DFT results

According to PBEsol, Ta_Ir in orthorhombic MoIrO5 (Amm2) (1 in every 4 substituted) has a lattice constant a of 3.768 Å, a unit-cell parameter b of 3.876 Å, a c lattice constant of 12.43 Å, an avg. dopant–NN distance (6 neighbors) of 1.980 Å and a relative variation of the volume per atom of 0.943 %.

According to r2SCAN, monoclinic TiBaO3 (C2/c) has a Ba-site Vzz of 14.7 ×10²¹ V/m², a Ba quadrupolar asymmetry parameter ηQ of 0.68, a Ba quadrupolar coupling constant CQ (absolute value) of 83.7 MHz and a highest ν_NQR(Ba) of 45.0 MHz. Measurements on TiBaO3 (P4mm) find a quadrupole coupling of 2.8 MHz (for Ba, for ¹³⁷Ba, at room temperature).

At the r2SCAN level, Sr2Pt4Ge3P (P-4m2) shows a density of 10.3 g/cm3.

According to r2SCAN, Sc6PtSb2 (P-62m) has a DOS(EF) (with SOC) of 0.69 per eV per atom.

At the r2SCAN+U level, AlW2MoO8 (P2/c) shows an electron effective mass in a direction tilted 12 degrees from the a axis of 2.4 m_e, an electron effective mass in a direction tilted 12 degrees from the perpendicular to the ab plane of 6.2 m_e and a conduction-band effective mass along b of 12 m_e.

At the PET-OMAD-S (machine-learned potential) level, cubic AlIrRuHf (F-43m) shows a bulk modulus K of 218 GPa.

At the r2SCAN level, orthorhombic TiHf5Ba6O18 (Cmmm) (remark: without LO-TO splitting) shows a highest optical phonon frequency at Γ of 817 cm⁻¹.

According to r2SCAN, a disordered solid solution of Ca0.25Y0.75PtGe2 (Immm) has a V/N of 19.4 A^3/atom.